{"formula": "Ca6Ni3PdRh2 intermetallic", "sg": "Immm", "xc": "DFT-LDA", "enthalpy of formation [eV per atom]": -0.2}
{"formula": "Ca2AsI", "sg": "R-3m", "xc": "r2SCAN meta-GGA", "enthalpy of formation [eV per atom]": -1.6}
{"formula": "PbAlO4B", "sg": "Pnma", "xc": "r2SCAN+rVV10, corrected for spin-orbit coupling", "enthalpy of formation [eV per atom]": -2.5}
{"formula": "(NH4)7Li(NH3)(IO4)8", "sg": "P1", "xc": "HSE06+D3", "enthalpy of formation [eV per atom]": -0.4}
{"formula": "cesium lithium magnesium hydride CsLiMgH4", "sg": "R3m", "xc": "r2SCAN meta-GGA", "enthalpy of formation [eV per atom]": -0.3}
{"formula": "Rb3Cu2MgF9", "sg": "Cmcm", "xc": "r2SCAN meta-GGA", "enthalpy of formation [eV per atom]": -2.7}
{"formula": "YMgFe2", "sg": "P4/nmm", "xc": "r2SCAN meta-GGA", "enthalpy of formation [eV per atom]": 0.0}
{"formula": "ordered Sc0.25In0.25Al0.5N", "sg": "R3m", "xc": "revTPSS", "remark": "doubtful: it includes the strain energy of another functional's geometry", "enthalpy of formation [eV per atom]": -1.0}
{"formula": "tungsten germanide W2Ge", "sg": "I4/mmm", "xc": "r2SCAN meta-GGA", "enthalpy of formation [eV per atom]": 0.3}
{"formula": "Au8Ga", "sg": "I4/mmm", "xc": "r2SCAN meta-GGA", "enthalpy of formation [eV per atom]": 0.0}
{"formula": "YS2 (yttrium disulfide)", "sg": "P2_1/c", "xc": "r2SCAN meta-GGA", "enthalpy of formation [eV per atom]": -2.0}
{"formula": "CuGa(Te1−xSex)2 (x = 0.625)", "sg": "I-42d", "case": "randomly mixed alloy", "xc": "r2SCAN+rVV10", "enthalpy of formation [eV per atom]": -0.5}
{"formula": "MnFe intermetallic", "sg": "P4/mmm", "xc": "r2SCAN meta-GGA", "enthalpy of formation [eV per atom]": 0.1}
{"formula": "calcium cobalt phosphide CaCoP", "sg": "P4/nmm", "xc": "r2SCAN+rVV10", "enthalpy of formation [eV per atom]": -0.8}
{"formula": "Y4CAsSe2", "sg": "P2/m", "xc": "r2SCAN meta-GGA", "enthalpy of formation [eV per atom]": -1.7}
{"formula": "YF3 (yttrium fluoride)", "sg": "P6_3/m", "xc": "r2SCAN meta-GGA", "enthalpy of formation [eV per atom]": -4.5, "measured": "YF3 (Pnma): formation enthalpy -1720 kJ/mol (298 K, thermochemical tables)"}
{"formula": "Zr4C2O", "sg": "C2/m", "xc": "DFT-LDA", "remark": "doubtful: it includes the strain energy of another functional's geometry", "enthalpy of formation [eV per atom]": -1.4}
{"formula": "Nb2Rh2InSb", "sg": "I-42d", "xc": "DFT (PBEsol)", "enthalpy of formation [eV per atom]": -0.4}
{"formula": "Fe3Rh5", "sg": "Cmmm", "xc": "r2SCAN meta-GGA", "enthalpy of formation [eV per atom]": -0.1}
{"formula": "Sc3Hg4Cd intermetallic", "sg": "R-3m", "xc": "r2SCAN meta-GGA", "enthalpy of formation [eV per atom]": -0.4}
{"formula": "Pt2AgCuAl6 intermetallic", "sg": "P3m1", "xc": "rMS-RPBEl", "remark": "doubtful: it includes the strain energy of another functional's geometry", "enthalpy of formation [eV per atom]": -0.6}
{"formula": "Rh2SiSe3", "sg": "Pm", "xc": "r2SCAN+rVV10", "enthalpy of formation [eV per atom]": -0.6}
{"formula": "LuScNi2Al4", "sg": "Amm2", "case": "1 + 1 superlattice", "xc": "MS0", "remark": "doubtful: it includes the strain energy of another functional's geometry", "enthalpy of formation [eV per atom]": -0.7}
{"formula": "Ce3ZnS6", "sg": "Cmc21", "xc": "r2SCAN meta-GGA", "enthalpy of formation [eV per atom]": -2.0}
{"formula": "TiNi6In intermetallic", "sg": "P4/mmm", "xc": "r2SCAN meta-GGA", "enthalpy of formation [eV per atom]": -0.3}
{"formula": "CsPaSe3", "sg": "Pm-3m", "xc": "HSEsol", "enthalpy of formation [eV per atom]": -1.6}
{"formula": "CuTa2O6 (copper(II) tantalate)", "sg": "Imm2", "xc": "r2SCAN meta-GGA", "enthalpy of formation [eV per atom]": -2.5}
{"formula": "rubidium cadmium plutonium sulfide RbCdPuS3", "sg": "P2_1/m", "xc": "r2SCAN+rVV10", "enthalpy of formation [eV per atom]": -1.5}
{"formula": "Ti3Zn2Ga2", "sg": "Cmmm", "xc": "r2SCAN meta-GGA", "enthalpy of formation [eV per atom]": -0.4}
{"formula": "BaRh3Sn2 intermetallic", "sg": "P6/mmm", "xc": "WC", "remark": "doubtful: it includes the strain energy of another functional's geometry", "enthalpy of formation [eV per atom]": -0.6}
{"formula": "Ag2CdSnTe4", "sg": "I-42m", "xc": "revTPSS", "remark": "doubtful: it includes the strain energy of another functional's geometry", "enthalpy of formation [eV per atom]": -0.1}
{"formula": "Ba2Mg2Zn3", "sg": "C2/m", "xc": "r2SCAN meta-GGA", "enthalpy of formation [eV per atom]": -0.1}